First-principles data

crystal	symmetry	experimental value	theory	remark	result
potassium sodium lithium phosphide KNaLiP	F-43m, #216	-	HSE06	-	calculated smallest direct gap 2.34 eV
CsNa2PS4	I-42m, #121	-	r2SCAN+rVV10	-	calculated smallest direct gap 2.99 eV
lanthanum manganese vanadium oxide La2MnVO6	R-3, #148	-	r2SCAN+U	-	calculated smallest direct gap 0.71 eV
KAlS2	C2/c	-	HSEsol	-	calculated smallest direct gap 4.45 eV; crystal density 2.24 g/cm³; E_compound − E_competing phases -103 meV/atom
KBaLaI6	P-31c	-	HSE06	-	calculated smallest direct gap 4.48 eV
NbIBr3	C2/m, #12	-	HSE06	-	calculated smallest direct gap 1.85 eV
mercury hafnium fluoride HgHfF6	I4/m, #87	-	HSE06	-	calculated smallest direct gap 6.41 eV
MnSbOF3	P-1, #2	-	r2SCAN+rVV10	-	calculated smallest direct gap 2.32 eV
lithium barium cadmium arsenide Li2BaCdAs2	Pmc2_1, #26	-	HSE06	-	calculated smallest direct gap 1.06 eV
SO3I3Cl	P2_1, #4	-	HSE06+D3	-	calculated smallest direct gap 2.53 eV; crystal density 3.78 g/cm³; E_compound − E_competing phases 47 meV/atom
CsNbB2O6	Pmn21	-	HSE06	-	calculated smallest direct gap 5.02 eV
KNaAl2Te4	I-4	-	HSE06	-	calculated smallest direct gap 2.86 eV; crystal density 3.66 g/cm³
Zn3Sn2ON4	Cc	-	HSE06	-	calculated smallest direct gap 1.26 eV
LiYS2	Pmmn	-	r2SCANh	-	calculated smallest direct gap 3.20 eV; crystal density 3.21 g/cm³; E_compound − E_competing phases 18 meV/atom
Hf2Br6Cl	C2/m, #12	-	HSE06	-	calculated smallest direct gap 1.28 eV
sodium platinum selenide Na2PtSe2	Cmc2_1, #36	-	HSE06	-	calculated smallest direct gap 2.42 eV
CsLuCl4	P2/c	-	PBE	-	calculated smallest direct gap 5.22 eV
sodium lithium sulfide NaLi3S2	P2_1/m, #11	-	HSE06	-	calculated smallest direct gap 4.74 eV
SrCaZnBiAs	Ima2, #46	-	HSE06	-	calculated smallest direct gap 1.12 eV; crystal density 5.47 g/cm³; E_compound − E_competing phases 90 meV/atom
AlO(CNO)	Pmmn, #59	-	r2SCAN+D4	-	calculated smallest direct gap 3.28 eV
ferroelectric KH2AsO4	-	-	r2SCAN+rVV10	-	calculated smallest direct gap 4.83 eV
cesium uranium oxide Cs2U2O7	C2/m, #12	-	HSE06	-	calculated smallest direct gap 3.52 eV
HfTeSe	P3m1, #156	-	HSE06	-	calculated smallest direct gap 1.35 eV
calcium lead sulfide Ca3PbS	Pm-3m, #221	-	r2SCAN	-	calculated smallest direct gap 0.22 eV
TlInSiS4	I222, #23	-	HSE06	-	calculated smallest direct gap 3.47 eV; calculated band gap in the presence of spin-orbit coupling 3.25 eV
DyBS3	R-3, #148	-	HSE06	4f levels left out	calculated smallest direct gap 2.78 eV
Na2(NO3)Cl	Pnma	-	HSE06	-	calculated smallest direct gap 5.32 eV
barium bismuth aluminum oxide Ba3BiAlO3	P2_1/m, #11	-	r2SCAN+rVV10	-	calculated smallest direct gap 1.29 eV
rhombohedral ZnIn2S4	R3m	band gap = 2.86 eV (single crystal, optical absorption at room temperature)	r2SCAN+rVV10	-	calculated smallest direct gap 0.56 eV
AlGeTe	R-3m, #166	-	HSE06	-	calculated smallest direct gap 1.13 eV
RaBaZrPoO6	R3, #146	-	HSE06	-	calculated smallest direct gap 3.91 eV; crystal density 7.88 g/cm³; E_compound − E_competing phases 27 meV/atom
lithium thallium telluride LiTlTe2	I-42d, #122	-	HSE06	-	calculated smallest direct gap 1.43 eV